Simulation summary

crystal & space group & case & functional & remark & result & experimental value \\
\hline
HfNi$_2$Si$_2$ on ZnS(110) & - & - & r²SCAN with HSE06 band edges & this method failed its lab check & electron barrier height 1.49 eV; hole barrier height 1.87 eV & - \\
La$_2$Zn$_4$Ga$_3$Ge & P$\bar{4}$m2, #115 & - & r2SCAN meta-GGA & - & Poisson's ratio ν 0.29; theoretical density 6.97 g/cm3; incompressibility K 78.6 GPa & - \\
SrLa$_2$SbN & P4/mmm, #123 & - & r²SCAN+rVV10 & - & unscreened free-electron (Drude) plasma energy 4.39 eV; lowest-energy plasmon 10.86 eV; solar-weighted absorptance of an optically thick sample 53 %; visible light transmittance of a 10 nm film 78 %; width of the hyperbolic frequency range 0.00 eV; mean ε2 over 800–2500 nm (interband only, no Drude term) 13 & - \\
MgHg6Te7 & R3m & +1.6% uniaxial strain along [0001], other dimensions held & PET-MAD-S 1.6+D3(BJ) (machine-learned potential) & - & E$_{strain}$ 1.840 meV/atom; uniaxial normal stress (compression negative) 1.039 GPa & - \\
InSiTe$_3$ & P$\bar{3}$1m, #162 & interstitial phosphorus & r²SCAN+rVV10, against HSE06's band edges & - & donor transition level below the conduction band minimum 0.16 eV; acceptor energy level E$_A$ measured from the top of the valence band 0.82 eV; energy separation between the deepest defect level and the nearest band edge 0.20 eV & - \\
NbPS & Immm, #71 & - & r2SCAN meta-GGA & - & V/N 16.4 Å3/atom & volume 16.08 Å³/atom (diffraction) \\
AlSb & F-43m & Ag substituting for Al, 1 in 27 & RS-DDH & - & theoretical largest gap near E$_F$ 1.017 eV; total spin moment per cell 2 Bohr magnetons; largest on-site spin moment 0.201 Bohr magnetons & undoped AlSb (F-43m): band gap 1.62 eV (300 K) \\
Ca$_5$MgBr$_{12}$ & C2/m, #12 & - & r²SCAN+rVV10 shifted to the HSE06 gap & - & direct absorption onset at α = 1 μm⁻¹ 5.83 eV; theoretical optical absorption onset relative to E$_g$ 0.18 eV; direct absorption onset at α = 10 μm⁻¹ 6.30 eV; direct absorption coefficient at 589 nm 0.00 per μm; ideal solar cell efficiency for a 0.5 μm thick absorber with direct absorption only 0.0 % & - \\
SrCa$_3$Cu & P2$_1$/m, #11 & - & r2SCAN meta-GGA & - & minimum Cu–Cu interatomic distance 2.49 Å; NN Ca–Cu separation 2.93 Å; NN Sr–Ca separation 3.94 Å & - \\
In$_{0.25}$Ga$_{0.75}$As/In$_{0.375}$Al$_{0.4375}$Ga$_{0.1875}$As$_{0.75}$P$_{0.25}$ interface on InP(001) & - & - & HSE06 + SOC & - & conduction band step from In$_{0.25}$Ga$_{0.75}$As to In$_{0.375}$Al$_{0.4375}$Ga$_{0.1875}$As$_{0.75}$P$_{0.25}$ 0.497 eV; valence band step from In$_{0.375}$Al$_{0.4375}$Ga$_{0.1875}$As$_{0.75}$P$_{0.25}$ to In$_{0.25}$Ga$_{0.75}$As 0.334 eV; theoretical E$_g$(In$_{0.25}$Ga$_{0.75}$As) 0.609 eV; theoretical E$_g$(In$_{0.375}$Al$_{0.4375}$Ga$_{0.1875}$As$_{0.75}$P$_{0.25}$) 1.44 eV & - \\
rhombohedral Al$_2$O$_3$(0001) grown on rhombohedral NaBiO$_3$(0001) & - & - & r²SCAN+rVV10 with HSE06 band edges & - & valence band step from NaBiO$_3$ to Al$_2$O$_3$ 1.26 eV; conduction band step from NaBiO$_3$ to Al$_2$O$_3$ 6.83 eV & - \\
ordered Mg$_{0.75}$Zn$_{0.25}$Pd & I4/mmm, #139 & - & r2SCAN meta-GGA & - & real part of the dielectric function at 633 nm -8.6; imaginary part of the relative permittivity at 633 nm 8.9 & - \\